Calculated properties

compound; symmetry; case; theory; remark; result; experiment
Ba2Bi4Cd3; Cmce; -; r²SCAN+rVV10; -; "formation energy relative to the convex hull 0.0 meV per atom; cohesive energy of the solid 2.67 eV/atom; electronic DOS g(EF) 0.32 per eV per atom; bare Sommerfeld coefficient 6.84 mJ/(mol K²); density 8.49 g/cm3; SOC-corrected formation energy -0.600 eV/atom"; -
Fe2NiSi; F-43m; -; r2SCAN; -; "formation energy relative to the convex hull 13 meV per atom; cohesive energy of the solid 4.97 eV/atom; electronic DOS g(EF) 0.43 per eV per atom; bare Sommerfeld coefficient 4.08 mJ/(mol K²); density 7.41 g/cm3"; -
MgNi5; Cmmm; -; PBEsol+DMFT; -; coefficient of the T-linear term in the electronic heat capacity 70.08 mJ/(mol K²); -
Br5ClLa4; C2/m; -; r²SCAN+rVV10; -; "formation energy relative to the convex hull 45 meV per atom; cohesive energy of the solid 4.48 eV/atom; electronic DOS g(EF) 0.32 per eV per atom; bare Sommerfeld coefficient 7.6 mJ/(mol K²); density 5.33 g/cm3"; -
Ga3MgSr2; Fmmm; -; r2SCAN; -; "formation energy relative to the convex hull 74 meV per atom; cohesive energy of the solid 2.72 eV/atom; electronic DOS g(EF) 0.39 per eV per atom; bare Sommerfeld coefficient 5.52 mJ/(mol K²); density 4.29 g/cm3"; -
Al2Fe3(100); Fdd2; thickness t = 6.4 Å; PBEsol+DMFT; doubtful: the cells may differ in a second way, such as a distortion that only some of them made, so their differences needn't come from the stated change; coefficient of the T-linear term in the electronic heat capacity 87.05 mJ/(mol K²); -
AlBeCdCuTe4; I-4; -; first-order quasi-harmonic phonons in HSE06 (with r²SCAN's k-mesh correction); -; "αL (directional avg., 300 K, HSE06) 9.2 ppm/°C; HSE06 average coefficient of linear thermal expansion between 300 and 1000 K 9.9 ppm/°C; HSE06 Grüneisen parameter γ at room temperature 0.99; HSE06 thermal pressure coefficient at room temperature 1.36 MPa/K; KR (300 K, HSE06) 48.5 GPa; constant-pressure heat capacity Cp at room temperature (HSE06) 186.4 J/(mol K)"; -
GaN; Cmc21; -; r2SCAN; -; "mean coefficient of linear thermal expansion at room temperature 3.470 ppm/°C; overall Grueneisen parameter (T = 300 K) 0.804; Cp at room temperature 35.14 J/(mol K); entropy at 298.15 K 32.06 J/(mol K)"; "GaN (P63mc): heat capacity = 35.4 J/(mol K) (single crystal, 298 K, DSC), standard entropy = 36.4 J/(mol K) (at 298 K, by low-temperature heat-capacity calorimetry); GaN (hexagonal, P63mc): linear thermal expansion coefficient = 5.59 10⁻⁶/K"